Calculated properties

SrPbFeBiO6 [F-43m] (lattice parameters set to SrPbFeNbO6 values) was studied in SCAN, where its average DOS within approximately ±0.2 eV of the Fermi level equals 0.070 states/eV per atom, its electron spin polarization in an energy window around E_F equals 41.39 % and its largest single-site spin moment (m_max) equals 4.024 μB. Within PBEsol, Ni2In3 [P-3m1] (-2.4% axial strain in the [0001] direction) is found to have an average DOS within approximately ±0.2 eV of the Fermi level of 0.347 states/eV per atom and a tension-positive uniaxial stress of -4.447 GPa. Within PBEsol, Y2Au2Al [Cmmm] is found to have an average DOS within approximately ±0.2 eV of the Fermi level of 0.628 states/eV per atom, a shear modulus (VRH average) of 33.19 GPa, a Hill-averaged Young's modulus of 87.89 GPa, a polycrystalline Poisson's ratio ν (Hill average) of 0.324, a polycrystalline longitudinal sound velocity of 3.743 km/s and a polycrystalline shear wave velocity of 1.911 km/s. Within MS1, NbNi3 [Pm-3n] is found to have an average DOS within approximately ±0.2 eV of the Fermi level of 0.908 states/eV per atom. Within vdW-DF-C09, MnFe3Pt [I4mm] is found to have an average DOS within approximately ±0.2 eV of the Fermi level of 1.168 states/eV per atom, an electron spin polarization in an energy window around E_F of -3.00 % and a largest single-site spin moment (m_max) of 2.965 μB. Within HSEsol, Co2Pd2Cu3 [Imm2] (-1% axial strain in the [100] direction) is found to have an average DOS within approximately ±0.2 eV of the Fermi level of 0.293 states/eV per atom, an electron spin polarization in an energy window around E_F of -29.68 % and a largest single-site spin moment (m_max) of 2.390 μB. an Y4Ru3Ni(100) slab [I4/mmm] (thickness t = 11.9 Å) was studied in HSE06, where its average DOS within approximately ±0.2 eV of the Fermi level equals 0.478 states/eV per atom. Within SG4, a Sc2Pd2Ge(100) slab [C2/c] (thickness t = 8.5 Å) is found to have an average DOS within approximately ±0.2 eV of the Fermi level of 0.661 states/eV per atom. Within HSE06, V3Au2 [I4/mmm] is found to have an average DOS within approximately ±0.2 eV of the Fermi level of 0.522 states/eV per atom. a ThCr2Si2-type GdIr2Si2(100) slab (thickness t = 8.1 Å) was studied in PBEsol (remark: not the ground state), where its average DOS within approximately ±0.2 eV of the Fermi level equals 0.650 states/eV per atom, its electron spin polarization in an energy window around E_F equals -5.27 % and its largest single-site spin moment (m_max) equals 6.970 μB. Ti6Ga2C [Fm-3m] was studied in BLYP, where its average DOS within approximately ±0.2 eV of the Fermi level equals 1.454 states/eV per atom. Within PBEsol, CoNiCuAl3 [P3m1] (+1.6% biaxial strain parallel to (11-20)) is found to have an average DOS within approximately ±0.2 eV of the Fermi level of 0.418 states/eV per atom, an intraband plasma frequency ω_p (isotropic average) of 4.914 eV, a (ρλ)_avg over directions of 11.84 10⁻¹⁶ Ω m², a strain energy of 5.939 meV per atom and a half-trace of the in-plane stress tensor (compression negative) of 4.797 GPa. The (100) surface of SrMgZnGa2 [I-4m2] (8.7 Å film) was studied in r2SCAN+D3(BJ)-ATM, where its average DOS within approximately ±0.2 eV of the Fermi level equals 0.484 states/eV per atom. a ruthenium monoboride(010) slab [Immm] (thickness t = 9.8 Å) was studied in PBEsol, where its average DOS within approximately ±0.2 eV of the Fermi level equals 0.510 states/eV per atom. Within HSE06, an Au3Ga2Al(001) slab [Pmmn] (thickness t = 10.5 Å) is found to have an average DOS within approximately ±0.2 eV of the Fermi level of 0.225 states/eV per atom. TiRhPtAl [I-4m2] was studied in HSE06, where its average DOS within approximately ±0.2 eV of the Fermi level equals 0.125 states/eV per atom, its shear modulus (VRH average) equals 98.58 GPa, its Hill-averaged Young's modulus equals 257.4 GPa, its second-order elastic constant C11 equals 299.4 GPa, its second-order elastic constant C12 equals 188.4 GPa and its second-order elastic constant C13 equals 163.2 GPa. RePtS2Se2 [Cm] was studied in rev-vdW-DF2, where its average DOS within approximately ±0.2 eV of the Fermi level equals 0.658 states/eV per atom. UIrAl [P-62m] was studied in HSE06, where its average DOS within approximately ±0.2 eV of the Fermi level equals 0.459 states/eV per atom, its electron spin polarization in an energy window around E_F equals 5.75 % and its largest single-site spin moment (m_max) equals 1.930 μB. Measurements on it find an ordered moment of 0.93 μB (for U, neutron diffraction). LiGe2 [R-3m] (+3% axial strain along [0001] at fixed cross-section) was studied in LDA, where its average DOS within approximately ±0.2 eV of the Fermi level equals 0.339 states/eV per atom, its mean Fermi velocity ⟨v_F⟩ equals 7.555 10⁵ m/s, its strain energy equals 2.519 meV per atom and its tension-positive uniaxial stress equals 1.466 GPa. Within r2SCAN, Co2NiAg [P4mm] is found to have an average DOS within approximately ±0.2 eV of the Fermi level of 0.700 states/eV per atom, a mean Fermi velocity ⟨v_F⟩ of 3.932 10⁵ m/s, an electron spin polarization in an energy window around E_F of -62.21 % and a largest single-site spin moment (m_max) of 1.902 μB. Within v2-sregTM, Zn3CuS4 [P-43m] is found to have an average DOS within approximately ±0.2 eV of the Fermi level of 0.631 states/eV per atom. Within LDA, Fe5Ga [C2/m] (+1.6% axial strain in the [010] direction) is found to have an average DOS within approximately ±0.2 eV of the Fermi level of 0.619 states/eV per atom, an electron spin polarization in an energy window around E_F of 1.16 % and a largest single-site spin moment (m_max) of 2.319 μB. Within optB88-vdW, UFe2Si2 [I4/mmm] (remark: doubtful: the cell isn't fully relaxed) is found to have an average DOS within approximately ±0.2 eV of the Fermi level of 0.937 states/eV per atom, an electron spin polarization in an energy window around E_F of 24.35 % and a largest single-site spin moment (m_max) of 1.234 μB. Ti4C2PSe [P-6m2] was studied in r2SCAN+rVV10, where its average DOS within approximately ±0.2 eV of the Fermi level equals 0.391 states/eV per atom. CaScCu2Pb2 [P-3m1] (+0.5% biaxial strain parallel to (0001)) was studied in r2SCAN+SOC, where its average DOS within approximately ±0.2 eV of the Fermi level equals 0.403 states/eV per atom and its half-trace of the in-plane stress tensor (compression negative) equals 0.577 GPa. Within HSE06, Mg3Pd2Ag3 [P-62m] is found to have an average DOS within approximately ±0.2 eV of the Fermi level of 0.274 states/eV per atom. The (11-20) surface of MoRhCo2 [P3m1] (4.0 Å film) was studied in LDA, where its average DOS within approximately ±0.2 eV of the Fermi level equals 1.587 states/eV per atom, its electron spin polarization in an energy window around E_F equals -41.26 % and its largest single-site spin moment (m_max) equals 1.946 μB. Within PBEsol, ScPt2Si2 [I4/mmm] (lattice parameters set to TbPt2Si2 values) is found to have an average DOS within approximately ±0.2 eV of the Fermi level of 0.670 states/eV per atom. Within vdW-DF-C09, NbIrLi [P-62m] (remark: doubtful) is found to have an average DOS within approximately ±0.2 eV of the Fermi level of 0.781 states/eV per atom. Within r2SCAN+rVV10, LaYCo [Immm] (+0.8% axial strain in the [100] direction) is found to have an average DOS within approximately ±0.2 eV of the Fermi level of 0.832 states/eV per atom, a strain energy of 0.411 meV per atom and a tension-positive uniaxial stress of 0.591 GPa. Al2B3N3P2 [R3m] was studied in LDA, where its average DOS within approximately ±0.2 eV of the Fermi level equals 0.130 states/eV per atom. Within optB88-vdW, Hf3PtCu2Zn3 [P-62m] is found to have an average DOS within approximately ±0.2 eV of the Fermi level of 0.817 states/eV per atom.